Simulation summary

At the DFT-r2SCAN level, orthorhombic Nb4SiCN2 (#25) (remark: doubtful: the average over energy may be far from the value at the Fermi level itself, and can even change the other way) shows a DOS near E_F (about ±0.2 eV) of 0.409 states/eV per atom.
At the DFT-r2SCAN level, hexagonal Pd2La2SbP (#187) shows a wavelength of the dip in reflectivity of 460 nm and a reflectivity at the dip of 38 %.
At the r2SCAN+rVV10 with HSE06 band edges level, Mo(110) on LaInO3(100) (orthorhombic perovskite structure) shows a barrier height Φ_Bn of 1.07 eV.
According to DFT-r2SCAN, orthorhombic Cr4N(110) (#43) (9.4 Å thick film) has a mean nearest-neighbor separation of 1.909 angstrom, a slab thickness between the outermost nuclei of 8.600 angstrom and a closest atom–atom distance of 1.862 angstrom.
According to DFT-HSE06, a pair made of substitutional Zn on the Al site and substitutional Zn on the Al site in AlN has a defect magnetic moment μ in the q = 0 state of 2 μB, a defect magnetic moment μ in the q = -1 state of 1 μB and a defect magnetic moment μ in the q = -2 state of 0 μB.
According to r2SCAN+rVV10, NbSe5 (P-1) (no spin) has a calculated smallest valence-to-conduction band separation at the same k-point of 0.71 eV.
According to DFT-r2SCAN, rhombohedral Al2SrAs2O7 (#155) (temp. 300 K) has a median phonon mean free path for heat conduction of 22 nm, a κ-weighted median phonon speed of 2.7 km s⁻¹ and a κ-weighted median phonon relaxation time of 7.2 ps.
At the r2SCAN+U and HSE06 level, trigonal Ga5MnLa3O14 (#150) shows an ε_∞ of 3.90, a refr. index of 1.97, an optical anisotropy Δn of 0.042, a sub-bandgap reflectance of 0.107, an optical polarizability of 34.9 Å³ per formula unit and an ω_LO,max of 763 1/cm.
At the DFT-HSE06 level, the (100) surface of Cd5SSe4 (I-4) (19.1 Å film) shows a calculated energy band gap of 1.3 eV.
According to DFT-r2SCAN, tetragonal ZnRu5Ta4 (#123) has an unscreened Drude plasma energy of 3.82 eV, a lowest unscreened intraband plasma energy over electric-field directions of 1.03 eV, a lowest plasmon frequency of 16.28 eV, a solar-weighted absorptance of an optically thick sample of 45 %, a T_vis of a 10 nm film of 17 % and a width of the energy range where the principal components of Re ε differ in sign of 0.25 eV.
According to DFT-r2SCAN, amorphous Zr37La36Hf27 oxide (remark: a learned potential made the glass) has a static relative permittivity of 23.3.
According to DFT-r2SCAN, cubic SiP2 has a zz component of the Si electric-field-gradient tensor in its principal axis system of -0.10 ×10²¹ V/m², a silicon electric field gradient (EFG) asymmetry parameter of 0.00, a zz component of the P electric-field-gradient tensor in its principal axis system of 5.03 ×10²¹ V/m² and a phosphorus electric field gradient (EFG) asymmetry parameter of 0.00.
At the DFT-r2SCAN level, tetragonal Ni40Co39 (#87) shows a V/N of 11 Å^3/atom.
At the DFT-r2SCAN level, monoclinic Pt2OsNi9 (#12) shows a maximum local magnetic moment of 0.88 μB, a net magnetization of 0.62 T, an abs(P(E_F)) of 34 % and an energy gain of the FM state over the most stable alternative spin configuration of 35.2 meV per magnetic atom.
According to DFT-r2SCAN, tetragonal AuCs2F6 (#139) has a convex hull distance ΔE_hull of 15 meV/atom, an E_coh per atom of 3.19 eV/atom, a volumetric mass density of 5.12 g/cc and a ΔE_f with SOC of -2.089 eV/atom.
According to DFT-HSE06, the (001) surface of BaMg2O3 (Immm) (ending in Mg over O, from the bulk band edges) has a surface electron affinity of 0.3 eV.
At the DFT-r2SCAN level, hexagonal SnNi2Te (#187) shows a bulk elastic modulus of 115 GPa.
At the DFT-r2SCAN level, tetragonal RuNi2V (#119) shows a V/N of 12 Å^3/atom.
According to DFT-r2SCAN, NiZrGe half-Heusler has a germanium 4p occupation number per atom of 3.2 and a germanium 4p band centre (filled states only, valence band top at zero) of -2.47 eV.
In the lab, CuS2 (Pa-3) shows a band gap of 0 eV (a metal, no gap). At the DFT-HSE06 level, monoclinic CuS2 (#10) shows a calculated energy band gap of 0.0 eV.
At the DFT-r2SCAN level, tetragonal ZnPdIrHf (#119) shows a reflectance at a wavelength of 450 nm of 50 %, a reflectance at a wavelength of 550 nm of 48 %, a reflectance at a wavelength of 633 nm of 54 % and a reflectance at a wavelength of 650 nm of 56 %.
At the DFT-r2SCAN level, hexagonal Ir6WTa (#187) shows an enthalpy of formation of -0.6 eV/atom.
According to DFT-r2SCAN, rhombohedral Mo2TaTi2(12-35) (#166) has a vacuum work function of 3.7 eV.
According to r2SCAN+rVV10, the tetragonal NbGa3(101)/hexagonal CdSe(11-20) interface (remark: this method failed a lab check: work of separation) has an interfacial work of separation of 1.27 J/m2.
At the SCAN+rVV10 level, tetragonal Fe9PdCo2 (#123) shows a calculated energy band gap of 0.0 eV.
At the PBEsol+DMFT level, orthorhombic Ti2I5Br (#38) shows a largest screened d-shell local moment in the paramagnetic phase of 0.681 μB, a largest instantaneous d-shell magnetic moment of 1.546 μB and a m*/m_band of 1.763.
At the DFT-r2SCAN level, monoclinic V2SrO6 (#12) (remark: has imaginary modes; without LO-TO splitting) shows a highest Γ-point phonon frequency of 1002 1/cm.
Experiment gives Te0.2Se0.8 (alloy, P3121) a band gap of 1.53 eV (film, transmittance and reflectance). According to DFT-HSE06, monoclinic TeSe4 (#9) has a calculated energy band gap of 1.2 eV.
Experiment gives MoO3 (Pnma) a formation enthalpy of -180 kcal/mol. At the r2SCAN+U level, rhombohedral MoO3 (#161) shows an enthalpy of formation of -1.9 eV/atom.
According to DFT-r2SCAN, a neutral missing H atom (site 2 of 2) in trigonal CaH2CdO2Cl2 (#156) (32-atom supercell) has a total spin moment m_s of the cell of 1 μB and a maximum local spin moment of 0.889 μB.
According to DFT-r2SCAN, hexagonal Pb3NiPr5 (#193) has a bulk modulus −V(∂P/∂V) of 51.8 GPa.
At the DFT-r2SCAN level, InHf3C2 MAX phase shows an imaginary dielectric function ε_2 (interband only) at 3 eV of 13 and an imaginary dielectric function ε_2 (interband only) at 5 eV of 10.